## Au$_{5}$In in C2/m
HSE06 hybrid DFT results
formation enthalpy: -0.10 eV/atom

## MgCu4 in I4/m
r2SCAN meta-GGA results
formation enthalpy: -0.02 eV/atom

## Zr$_{2}$O(AsO$_{4}$)$_{2}$ in Cmce
r2SCAN meta-GGA results
formation enthalpy: -2.45 eV/atom

## Ga$_{3}$SiCN$_{3}$ in Pm
HSE06 hybrid DFT results
formation enthalpy: -0.52 eV/atom

## indium(III) telluride (In$_{2}$Te$_{3}$) in I4$_{1}$md
vdW-DF2 results
formation enthalpy: -0.28 eV/atom
lab value: In2Te3 (F-43m): formation enthalpy = -47 kcal/mol (298 K)

## K$_{2}$LiCrBr$_{6}$ in P-3m1
r2SCAN+U+rVV10 results
formation enthalpy: -1.54 eV/atom

## K$_{2}$ZnSe$_{2}$ in Ibam
r2SCAN+rVV10 results
formation enthalpy: -1.23 eV/atom

## Cu3S2F2 in P21/c
r2SCAN meta-GGA results
formation enthalpy: -0.83 eV/atom

## BaCuSi in P-6m2
HSE06 hybrid DFT results
formation enthalpy: -0.26 eV/atom

## manganese tellurite (MnTeO$_{3}$) in Pnma
r2SCAN+U results
formation enthalpy: -1.55 eV/atom

## Fe$_{3}$Sn$_{2}$ in R-3m
GGA-PBEsol results
formation enthalpy: -0.05 eV/atom

## C10H8N6Se2Zn in C2/c
r2SCAN+rVV10 results
formation enthalpy: 0.11 eV/atom

## MnFeB in Pmma
r2SCAN meta-GGA results
formation enthalpy: -0.23 eV/atom

## Au$_{2}$BiTe in R-3m
r2SCAN+rVV10 results
formation enthalpy: 0.00 eV/atom

## MnP-type platinum monogermanide, r2SCAN-optimized structure
RPA results
formation enthalpy: -0.45 eV/atom
lab value: formation enthalpy = -91 kJ/mol (by direct synthesis calorimetry)

## GeIrS in P21/c
r2SCAN+rVV10 results
formation enthalpy: -0.54 eV/atom

## Cs$_{3}$CePu$_{2}$Te$_{6}$ in C2/m
r2SCAN+rVV10 results
formation enthalpy: -1.54 eV/atom

## Sn$_{4}$GeTe$_{4}$Se in R3m
r2SCAN+rVV10 results
formation enthalpy: -0.25 eV/atom

## Na3Bi2NpSe6 in C2/m
r2SCAN+rVV10 results
formation enthalpy: -1.15 eV/atom

## La2BeGa2O7 in P-421m
r2SCAN meta-GGA results
formation enthalpy: -2.92 eV/atom

## Lu$_{3}$Co$_{11}$B$_{4}$ in P6/mmm
r2SCAN meta-GGA results
formation enthalpy: -0.31 eV/atom

## La$_{5}$GaSe$_{4}$ in I4/m
r2SCAN+rVV10 results
formation enthalpy: -1.98 eV/atom

## Mg$_{2}$AsSbO$_{6}$ in R-3
SevenNet-l3i5 (machine-learned potential) results
formation enthalpy: -1.74 eV/atom

## Ti2Mo2N3 in I4/mmm
r2SCAN meta-GGA results
formation enthalpy: -1.22 eV/atom